Ca3Zn4Sn2 [C2/m, No. 12] / DFT (r2SCAN) / elastic constant (C11): 91.2 GPa / elastic constant (C12): 33.0 GPa / elastic constant (C13): 20.4 GPa / elastic constant (C22): 124 GPa / elastic constant (C23): 26.6 GPa / elastic constant (C33): 87.4 GPa
LiAg3O2 [Ibam, No. 72] / HSE06+SOC / undoped Seebeck coefficient (900 K): -209 μV/K
YB4 [P4/mbm], neutral Y vacancy, Y-rich / DFT (r2SCAN) / unrelaxed formation energy: 4.83 eV
Sc4PtZn3 [Pmmm, No. 47] / DFT (r2SCAN) / elastic constant (C44): 31.6 GPa / elastic constant (C55): 74.6 GPa / elastic constant (C66): 75.8 GPa
SrBiPaO2 [I4mm, No. 107] / r2SCAN shifted to the HSE06 gap / refractive index at 589 nm (across c): 3.62 / refractive index at 589 nm (along c): 4.76
ThRhSb [F-43m], electrons / HSE06+SOC / Seebeck coefficient at 600 K (doping 1e+18 per cm³): -632 μV/K / Seebeck coefficient at 600 K (doping 1e+19 per cm³): -434 μV/K / Seebeck coefficient at 600 K (doping 1e+20 per cm³): -244 μV/K / Seebeck coefficient at 600 K (doping 1e+21 per cm³): -96 μV/K
Fr2AmO3 [Cmc21] / DFT (r2SCAN) / electron density of states mass: 7.2 m_e / effective density of conduction states at 300 K: 4.9e+20 per cm³ / distance to the next conduction band of its spin: 0.39 eV / distance to the conduction bottom of the other spin: 1.61 eV / hole mass: 4.7 m_e / hole density of states mass: 6.9 m_e
LiBi3O4Cl2 [Amm2, No. 38] / hybrid DFT (HSE06) / calculated band gap: 3.6 eV
Th4Rh12Ga [Im-3m] / DFT (r2SCAN) / energy of formation: -0.8 eV per atom
α′H-calcium orthosilicate [Pnma, No. 62] / DFT (r2SCAN) / shear modulus: 47.0 GPa / Young's modulus: 123 GPa / Poisson ratio: 0.31 / density: 3.15 g/cm³ / hydrostatic bulk modulus: 109 GPa / universal anisotropy index: 0.20 [measured: density = 2.969 g/cm³ (olivine, X-ray cell); Ca2SiO4 (P21/c): bulk modulus = 103 GPa (powder); Ca2SiO4 (phase not stated): Young's modulus = 140 GPa]
KCaF3 [Pnma], S on F's site, site 8d at 0.21 0.54 0.71 / DD-RSH-CAM (remark: further charges may be stable) / transition level above valence band (+3/+2): 5.32 eV / transition level below conduction band (+3/+2): 8.00 eV / transition level above valence band (+2/+1): 5.67 eV / transition level below conduction band (+2/+1): 7.65 eV / transition level above valence band (+1/0): 6.34 eV / transition level below conduction band (+1/0): 6.98 eV
Ba2ScAsO6 [Fm-3m, No. 225] / PET-OMat-S (machine-learned potential) / lowest optical phonon at the zone centre (negative if imaginary): 129.1 cm⁻¹ / mean lattice thermal conductivity at 300 K: 6.872 W/(m K) / mean lattice thermal conductivity at 300 K with a single isotope of each element: 6.905 W/(m K)